Measured properties

formula & method & volume of the conventional unit cell [Å³] \\
\hline
H5C3SN (C2/c, 80 atoms per cell, 293 K, diffraction) & experiment & 823.2 \\
Tb3Ga5O12 (garnet, Ia-3d, Z = 8) & experiment & 1884 \\
Y8H15C3ClO25 (P63, Z = 2, 296 K, diffraction) & experiment & 1160 \\
EuTiO3 (tetragonal perovskite, I4/mcm, 20 atoms per cell, 100 K, high-resolution powder x-ray diffraction) & experiment & 238.1 \\